Computed values

formula	space group	case	functional	result	expt.
SnSrGe	P3m1, No. 156	-	DFT (PBEsol)	ρ_calc 5.44 g/cm3; total DOS at the Fermi energy 0.12 per eV per atom	-
CrRbF4	P4/mbm, No. 127	-	r2SCAN+U	ρ_calc 3.97 g/cm3	-
wurtzite AlSb	-	-	r2SCAN+rVV10	volume per atom 29.2 Å³ per atom	AlSb (F-43m): volume = 28.86 Å³/atom (diffraction)
Zn2Ni2Mn	P4/m, No. 83	-	r2SCAN meta-GGA	volume per atom 12.1 Å³ per atom	-
LaNaS2	R-3m, No. 166	-	r2SCAN+rVV10	magnetization M 0.00 μB per atom	-
Bi3Te2Cl10	P-1	-	r2SCAN meta-GGA	electronic part of the relative permittivity (εel) 4.74	-
Lu3Pd3Bi2As	P-62m	-	r2SCAN meta-GGA	ρ_calc 11.60 g/cm3; energy above the lowest-energy combination of other phases 218 meV per atom; atomisation energy per atom 4.48 eV per atom; total DOS at the Fermi energy 0.15 per eV per atom	-
CsAsO2	Ama2, No. 40	-	r2SCAN meta-GGA	ρ_calc 3.76 g/cm3	-
W2NbCN2	P-6m2, No. 187	-	DFT (PBEsol)	electron-phonon resistivity at 300 K 15.1 μΩ cm	-
Mo3BaB3	Pm-3n, No. 223	(111) facet	r2SCAN meta-GGA	surface energy per unit area 1.19 J/m2	-
ZnCaTl2F6	Fm-3m, No. 225	-	HSE06, of the electrons alone, at long wavelengths	birefringence Δn 0.000; optical index n 1.684	-
NpLuSe4	Pmma, No. 51	-	r2SCAN+rVV10	ρ_calc 8.42 g/cm3; energy above the lowest-energy combination of other phases 46 meV per atom; atomisation energy per atom 5.05 eV per atom; total DOS at the Fermi energy 0.31 per eV per atom	-
KClO3 phase II	R3m, No. 160	-	r2SCAN meta-GGA	ρ_calc 2.51 g/cm3; energy above the lowest-energy combination of other phases 111 meV per atom; atomisation energy per atom 2.93 eV per atom	KClO3 (monoclinic, P21/m): density = 2.34 g/cm³
FeYBr	P-3m1, No. 164	-	r2SCAN+rVV10	volume per atom 23.6 Å³ per atom	-
CdNaCsSe2	I-4m2, No. 119	-	a fit to the RPA's screening (on r2SCAN's bands)	range-separation parameter 1.15 Å⁻¹	-
Au2Tm	I4/mmm, No. 139	-	DFT (PBE)	ρ_calc 15.18 g/cm3; energy above the lowest-energy combination of other phases -89 meV per atom; total DOS at the Fermi energy 0.34 per eV per atom	-